DFT results

formula & symmetry & case & functional & remark & highest Γ-point phonon frequency [cm⁻¹] & lab value \\
\hline
PbCd2Te3 & P3m1 & - & PET-OMAD-S (machine-learned potential) & without LO-TO splitting & 151 & - \\
15R-ZnS & R3m & +1.2% uniaxial strain along [11-20] & PBEsol & without LO-TO splitting & 336 & unstrained ZnS (F-43m): highest zone-centre phonon 277 cm⁻¹ (Raman scattering at room temperature) \\
inverse spinel MgGa2O4 & Imma & - & r2SCAN & without LO-TO splitting & 733 & MgGa2O4 (alloy, Fd-3m): highest zone-centre phonon 744 cm⁻¹ (Raman) \\
LiNbO2 & P63/mmc & +2% biaxial strain in the (10-10) plane, other dimensions held & r2SCAN & without LO-TO splitting & 694 & - \\
paralaurionite (Pb(OH)Cl) & - & - & r2SCAN+rVV10 & without LO-TO splitting & 3721 & Pb(OH)Cl (Pnma): highest zone-centre phonon 3506 cm⁻¹ (Raman microscopy) \\
Ti3Co2Cu & P4/mmm & - & HSE06 & without LO-TO splitting & 259 & - \\
V4S9Br4 & P4/nmm & - & r2SCAN+rVV10 & without LO-TO splitting & 581 & - \\
MgAuP & P6_3/mmc & - & MACE-MPA-0 (machine-learned potential) & without LO-TO splitting & 235 & - \\
SrMgCu2Si2 & P-3m1 & - & HSE06 & without LO-TO splitting & 296 & - \\
BeZnGe2Bi4 & I-4 & - & PBEsol & without LO-TO splitting & 431 & - \\
ordered Hg0.2Zn0.8S0.2Se0.8 & R3m & -0.5% biaxial strain in the (10-10) plane & PBEsol & without LO-TO splitting & 316 & - \\
SrGa2 & P6/mmm & +3% uniaxial strain along [1-100] & r2SCAN & without LO-TO splitting & 214 & - \\
Co2AlSi & Fm-3m & -0.8% biaxial strain in the (110) plane & vdW-DF2 & without LO-TO splitting & 338 & - \\
BaMg2Sb2 & P-3m1 & - & r2SCAN+rVV10 & without LO-TO splitting & 246 & - \\
CsInHgSe2 & Cmme & - & MACE-MPA-0 (machine-learned potential) & without LO-TO splitting & 148 & - \\
ScY2N3 & Immm & - & r2SCAN & without LO-TO splitting & 537 & - \\
CaTi2O5 & C2 & - & r2SCAN & has imaginary modes; without LO-TO splitting & 850 & - \\
ordered PbSi0.25Ge0.75 & P3m1 & on the lattice of Sn4SiGe3 & PBEsol & without LO-TO splitting & 366 & - \\
InAl2AsP2 & P3m1 & - & HSE06 & without LO-TO splitting & 439 & - \\
cristobalite-type PNO & I2_12_12_1 & +1% biaxial strain in the (010) plane & PET-MAD-S 1.6 (machine-learned potential) & without LO-TO splitting & 1255 & - \\
CsLuCdBr6 & P312 & - & MACE-MPA-0 (machine-learned potential) & without LO-TO splitting & 168 & - \\
Mg3Ga2Se6 & R3 & - & r2SCAN+rVV10 & without LO-TO splitting & 348 & - \\
CaSbTe2F & P4/nmm & - & r2SCAN+rVV10 & has imaginary modes; without LO-TO splitting & 293 & - \\
HgCdSeTe & I212121 & - & PET-OMAD-S (machine-learned potential) & without LO-TO splitting & 174 & - \\